{"compound": "Cu2CdSiSe3S", "space_group": "Cm", "system": "In on Cd's site, in the growth that favours it most", "method": "r2SCAN with HSE06 band edges", "E_f(q = +1, EF = E_VBM) [eV]": -0.31, "E_f(q = 0, EF = E_VBM) [eV]": 1.15, "E_f(q = -1, EF = E_VBM) [eV]": 2.70}
{"compound": "BiAlO3", "space_group": "R-3, rhombohedral", "method": "DFT-r2SCAN", "cell volume per atom [A^3/atom]": 15}
{"compound": "Ge2N2O", "space_group": "Imm2, orthorhombic", "system": "ε_biax = -1% in the (100) plane", "experiment": "unstrained Ge2N2O (Cmc21): volume 13.68 Å³/atom (diffraction)", "method": "r2SCAN+rVV10", "cell volume per atom [A^3/atom]": 13}
{"compound": "LaSc2Al3N6", "space_group": "P3m1, trigonal", "system": "cell parameters taken from YSc2Al3N6", "method": "DFT (LDA)", "DOS within ~0.4 eV of EF [states/eV per atom]": 0.194}
{"compound": "NbRuB", "space_group": "P-62m, hexagonal", "method": "MACE-MPA-0 (machine-learned potential)", "lowest zone-center optical phonon frequency (negative if imaginary) [cm-1]": 133.1}
{"compound": "La6GeP2Te3", "space_group": "C2/m, monoclinic", "method": "r2SCAN+rVV10", "lanthanum 5d density of states at the Fermi energy per eV per lanthanum atom": 0.60, "lanthanum 4f density of states at the Fermi energy per eV per lanthanum atom": 0.076, "germanium 4s density of states at the Fermi energy per eV per germanium atom": 0.002, "germanium 4p density of states at the Fermi energy per eV per germanium atom": 0.14, "phosphorus 3p density of states at the Fermi energy per eV per phosphorus atom": 0.054, "tellurium 5s density of states at the Fermi energy per eV per tellurium atom": 0.002}
{"compound": "Si2GeSn", "space_group": "Pmm2", "method": "DFT-HSE06", "cell volume per atom [A^3/atom]": 24}
{"compound": "TaSbF10", "space_group": "P-1, triclinic", "method": "DFT-HSE06", "calculated Eg (direct) [eV]": 7.43, "calculated electronic band gap Eg with SOC included [eV]": 7.43, "calculated minimum direct band gap with spin-orbit coupling [eV]": 7.43}